Computed values

With DFT-HSE06, we obtain for C11H15N5O6 (No. 4) a calculated direct band gap of 2.85 eV and a calculated band gap with SOC of 2.85 eV.
Calculations on CaAuF6 (No. 2) with DFT-HSE06 yield a calculated direct band gap of 2.52 eV and a calculated band gap with SOC of 2.43 eV.
Calculations on Cu2InAlSe2S2 (No. 1) with DFT-HSE06 yield a calculated direct band gap of 1.73 eV and a calculated band gap with SOC of 1.72 eV.
Calculations on Li2AgSbSe4 (No. 82) with DFT-HSE06 yield a calculated direct band gap of 1.79 eV, a calculated band gap with SOC of 1.69 eV and a calculated minimum direct band gap with spin-orbit coupling of 1.69 eV.
With GW (G0W0@r2SCAN), we obtain for Sr4Cu2O7 (No. 14) a calculated direct band gap of 2.13 eV, a quasi-particle pole strength at the valence band top of 0.67, a QP renormalization factor Z_CBM of 0.66, a calculated band gap with SOC of 1.99 eV and a calculated minimum direct band gap with spin-orbit coupling of 2.13 eV.
Calculations on TiRhSn (Cm) with DFT-HSE06 yield a calculated direct band gap of 1.12 eV, a calculated band gap with SOC of 0.72 eV and a calculated minimum direct band gap with spin-orbit coupling of 1.06 eV.
With DFT-HSE06, we obtain for Ca2CO4 (Pnma) a calculated direct band gap of 7.17 eV.
Calculations on wurtzite CdS (No. 186) with HSE06+D3 yield a calculated direct band gap of 2.28 eV. In the lab, it shows a band gap of 2.5 eV.
Calculations on Na3BiO(OH)4·2H2O (No. 2) with DFT-HSE06 yield a calculated direct band gap of 5.48 eV, a calculated band gap with SOC of 5.06 eV and a calculated minimum direct band gap with spin-orbit coupling of 5.14 eV.
With DFT-HSE06, we obtain for Fr3MoF6 (No. 225) a calculated direct band gap of 3.13 eV.
With DFT-HSE06, we obtain for CaHfV2O8 (I-4m2) a calculated direct band gap of 4.09 eV, a calculated band gap with SOC of 4.09 eV and a calculated minimum direct band gap with spin-orbit coupling of 4.09 eV.
Calculations on C6H14MgN8O14 (No. 2) with r2SCAN+rVV10 yield a calculated direct band gap of 2.60 eV.